Calculated properties

MoTe4Br [P-1], holes
functional: HSE06 + SOC
300 K Seebeck coefficient when doped to 1e+18 carriers per cubic centimeter: 584 μV/K
300 K Seebeck coefficient when doped to 1e+19 carriers per cubic centimeter: 387 μV/K
300 K Seebeck coefficient when doped to 1e+20 carriers per cubic centimeter: 198 μV/K
300 K Seebeck coefficient when doped to 1e+21 carriers per cubic centimeter: 50 μV/K

orthorhombic Zr₆Ta₂O₁₇ [Ima2, No. 46], (100) facet
functional: r²SCAN
remark: may be polar
E_surf: 2.60 J/m2

cubic ordered Hf₀.₁₂₅Ti₀.₈₇₅N [Fm3̄m, No. 225], dilute oxygen incorporated on the nitrogen sublattice
functional: r²SCAN
remark: with a chemical potential of -2.92 eV for the replaced atom
solution energy referenced to the solute's elemental chemical potential: -4.68 eV

orthorhombic germanium dioxide (GeO₂) [Ima2, No. 46], uniaxially strained by +1% along [100]
functional: PET-OMat-S (machine-learned potential)
V/N: 19.9 Å^3/atom
experimental value: unstrained GeO2 (P42/mnm): volume 9.21 Å³/atom (diffraction)

orthorhombic CsTlAgCl₄ [Cmcm, No. 63]
functional: r2SCAN+rVV10
N(EF) including spin-orbit coupling: 0.38 per eV per atom

Sc₃CoC₄/GaN(101̄0) stack
functional: r2SCAN with HSE06 band edges
remark: this method failed its lab check
n-type Schottky barrier height: 0.97 eV
p-type Schottky barrier height: 2.18 eV

hexagonal ZrNi₆Si₄ [P6̄m2, No. 187]
functional: HSE
theoretical band-gap energy: 0.00 eV

tetragonal AgGa₅S₈ [P4̄2m, No. 111]
functional: strained cells' levels (r2SCAN, without spin-orbit coupling)
deformation potential constant for holes: 2.4 eV

crystalline ReTi/a-ZrO₂
functional: r²SCAN
remark: a learned potential made the glass; this method failed its lab check
effective work function of the metal on the dielectric: 3.899 eV

Ag3Ru4Te8SBr [P21]
functional: r2SCAN+rVV10
theoretical direct band gap: 0.64 eV

NaAg2InF6 [P21/c]
functional: r²SCAN
b-axis hole mass mh,b: 9.5 m_e
hole effective mass along [100]: 12 m_e

VMnNi6 [P4/mmm]
functional: r²SCAN
unscreened intraband plasma energy: 3.02 eV
smallest principal Drude plasma energy ħω_p: 2.48 eV
lowest volume plasmon energy Ep: 10.83 eV
localized surface plasmon resonance quality factor −ε1/ε2 at 633 nm: 0.23
solar energy absorption of an opaque layer: 32 %
visible light transmittance of a 10 nm film: 11 %

trigonal RbGeSbBr₆ [P312, No. 149], neutral fluorine interstitial, 27-atom supercell
functional: r²SCAN
remark: doubtful
cell spin magnetic moment: 1 μB

triclinic NaYbP₂S₆ [P1̄, No. 2]
functional: BEEF-vdW
theoretical band-gap energy: 0.00 eV

CdTe3 [Im-3m]
functional: r²SCAN
total magnetic moment per atom: 0.00 Bohr magnetons per atom

triclinic Ca₂MnTaO₆ [P1̄, No. 2]
functional: r2SCAN+U
heat of formation: -3.07 eV atom⁻¹

Co(0001)/CaWO₄(001) stack
functional: r2SCAN+rVV10
interfacial spacing d: 1.61 angstrom

CdZrGeO5 [C2/c]
functional: GGA-PBEsol
harmonic mean of the directional hole effective masses: 2.816 m_e

triclinic C₁₀H₁₃NO₃ [P1̄, No. 2]
functional: r2SCAN+rVV10
splitting of the top two valence bands: 0.01 eV

monoclinic Sc₂Cu₆Ge [C2/m, No. 12]
functional: r²SCAN
shortest Sc–neighbor distance in the first coordination shell: 2.741 angstrom
first-shell Sc bond distance (max.): 3.432 angstrom

Pm-3m VRh3(100) on P4/mmm BaNb7O9(001)
functional: r2SCAN+rVV10
work of separation per unit area: 2.10 J/m2
d_min (film–substrate): 2.09 angstrom
contact potential difference Φ(film) − Φ(substrate): 2.01 eV

tetragonal MgHfNi₂Bi₂ [I4̄2d, No. 122], at a temperature of 600 K
functional: r²SCAN
force from third-order IFCs as % of that from second-order IFCs at classical thermal displacements: 21
percentage share of four-phonon interactions in the scattering of heat-conducting phonons: 10
coherence contribution to lattice thermal conductivity in percent: 5

hexagonal Zr₆Sn₂P [P6̄2m, No. 189]
functional: r²SCAN
N_4d(EF) of Zr in states/(eV·Zr atom): 0.41
N_5s(EF) of Sn in states/(eV·Sn atom): 0.003
N_5p(EF) of Sn in states/(eV·Sn atom): 0.11
N_3p(EF) of P in states/(eV·P atom): 0.029

orthorhombic BaAu₂GeS₄ [I222, No. 23], at a temperature of 600 K
functional: r2SCAN+rVV10
median phonon mean free path for heat conduction: 6.5 nm
median group velocity vg of the heat carriers: 1.3 km s⁻¹
median τ of heat-carrying phonons: 5.0 ps